Crystal; Space group; System; Theory; Result; observed
rhombohedral LaAcH6; No. 166; -; r²SCAN shifted to the HSE06 gap; "theoretical onset above band gap 0.61 eV; onset of direct absorption at 10 per μm 2.46 eV; direct absorption at 589 nm 6.7 per μm; efficiency of an ideal solar cell 0.5 μm thick by direct absorption 14.2 %"; -
ScMgAl2; Cmcm; -; r2SCAN meta-GGA; "reflectance (450 nm) 56 %; reflectance (550 nm) 57 %; reflectance (633 nm) 58 %; reflectance (650 nm) 57 %"; -
monoclinic CsNaLaCl5; No. 15; -; r²SCAN+rVV10; "energy above hull 99 meV/atom; cohesive energy 4.07 eV/atom; density 2.80 g/cm³"; -
Pd2Pt9Ag; P4/mmm; -; r2SCAN meta-GGA; "resistivity times mean free path along worst axis 7.66 ×10⁻¹⁶ Ω m²; spin polarisation of current 5 %"; -
rhombohedral Na2Mg2N (0001) surface; No. 166; -; r2SCAN meta-GGA; work function 3.2 eV; -
L12 CrPt3; No. 221; -; PBE+D3; magnetic moment 0.7 μB/atom; saturation moment per atom 0.63 μB (spontaneous magnetization)
tetragonal silicon disulfide; No. 122; under biaxial strain of +0.8% in the (110) plane; SOGGA11; volume 27 Å³/atom; unstrained SiS2 (I-42d): volume 21.34 Å³/atom (diffraction)
LaSeF(0001) [P63/mmc]/SrZn2As2(0001) [P-3m1]; -; -; r²SCAN+rVV10; "work of separation 0.53 J/m²; shortest distance across 2.04 Å; interface dipole -0.57 eV"; -